Within HSE06, cesium sodium magnesium hydride (Cs₂NaMg₂H₇) [I4/mmm, no. 139] is found to have a calculated band-gap energy of 4.04 eV.
cobalt vanadium phosphide (CoV₃P₄) [Pm, no. 6] was studied in HISS, where its calculated band-gap energy equals 0.00 eV.
Within mBJ, sodium lithium molybdenum fluoride (NaLi₂MoF₆) [R3̄, no. 148] (ε_[0001] = -1.5%, uniaxial) is found to have a calculated band-gap energy of 4.59 eV.
CuPt-ordered InP₀.₅As₀.₅ was studied in HISS, where its calculated band-gap energy equals 1.26 eV.
Within r2SCAN, the Sr-Y-Ga compound SrYGa₄ [I4̄m2, no. 119] is found to have a calculated band-gap energy of 0.00 eV.
the Hf-Ag-Zn compound Hf₄AgZn [P4/mmm, no. 123] was studied in r2SCAN, where its calculated band-gap energy equals 0.00 eV.
strontium tantalum oxide (Sr₂Ta₂O₇) [Cmcm, no. 63] (under 15 GPa) was studied in RS-DDH, where its calculated band-gap energy equals 4.88 eV. Measurements on Sr2Ta2O7 (Cmcm) at ambient pressure find a band gap of 4.6 eV.
lead technetium oxide (PbTcO₃) [P31c, no. 159] was studied in HSE06, where its calculated band-gap energy equals 2.53 eV.